First-principles data

Within r²SCAN, hcp Mg (P63/mmc) (remark: doubtful) is found to have a resistivity at 300 K of 4.2 μΩ cm. As measured, it has a resistivity of 4.4 μΩ cm (bulk value).
Within PET-OMAD-S (machine-learned potential), rock-salt NaBr (Fm-3m) (at 6 GPa) is found to have a volume of 21.7 Å³/atom. In experiments on NaBr (Fm-3m) at ambient pressure, the volume is 26.65 Å³/atom (305 K, diffraction).